1. BaYMg2Au4 (R-3m): DFT-r2SCAN atomic volume 23.9 Å3/atom
2. Mg5SiSb (P4/mmm): DFT-r2SCAN atomic volume 22.3 Å3/atom
3. KAgCuBr5 (C2/c): r²SCAN+rVV10 atomic volume 29.3 Å3/atom
4. ZrZn2Ge2 (Cmcm): DFT-r2SCAN atomic volume 16.6 Å3/atom
5. Ni2CuAl4 (R-3m): r²SCAN+rVV10 atomic volume 14.7 Å3/atom
6. La5Ge2Te2 (Cmce): r²SCAN+rVV10 atomic volume 30.9 Å3/atom
7. Mn2CrSe4 (P1): DFT-r2SCAN atomic volume 23.4 Å3/atom
8. Zn3Se2Te (Imm2): SevenNet-0 (machine-learned potential) atomic volume 25.5 Å3/atom
9. L21 MnIr2Si: DFT-PBEsol atomic volume 13.3 Å3/atom
10. Mg2Cd3Se5 (I-4m2): DFT-PBEsol atomic volume 27.3 Å3/atom
11. B2AsP (P-4m2): optB88-vdW atomic volume 12.8 Å3/atom
12. Mn5Se8 (F-43m): DFT-r2SCAN atomic volume 22.3 Å3/atom
13. A-type Y2O3 (P-3m1): DFT-HSE06 atomic volume 13.4 Å3/atom; vs lab value: Y2O3 (Ia-3): volume = 14.91 Å³/atom (diffraction)
14. Y2CBi (R-3m): DFT-r2SCAN atomic volume 22.8 Å3/atom
15. L10 CoPt (P4/mmm): MEAM (force field) atomic volume 13.5 Å3/atom; vs lab value: volume = 13.34 Å³/atom (diffraction)
16. Sc2Cu2Zn3 (C2/m): DFT-r2SCAN atomic volume 15.7 Å3/atom
17. TlInRuH6 (P312): DFT-r2SCAN atomic volume 12.7 Å3/atom
18. C6H14Cl2N2O2Zn (P-1): r²SCAN+rVV10 atomic volume 10.2 Å3/atom; vs lab value: volume = 11.14 Å³/atom (150 K, diffraction)
19. W3S5Te (Cm): r²SCAN+D3(BJ) atomic volume 19.4 Å3/atom
20. Ba3NiRuSbO9 (P-3m1): r²SCAN+U atomic volume 13.9 Å3/atom
21. Hf6N6TeS2 (P-31m): PET-MAD-S 1.6 (machine-learned potential) atomic volume 15.0 Å3/atom
22. Si3CO8 (C2): DFT-PBEsol atomic volume 11.8 Å3/atom
23. Sr2Pd4BiAs3 (P-4m2): DFT-r2SCAN atomic volume 21.3 Å3/atom
24. PdCu4As (F-43m): SCAN atomic volume 12.9 Å3/atom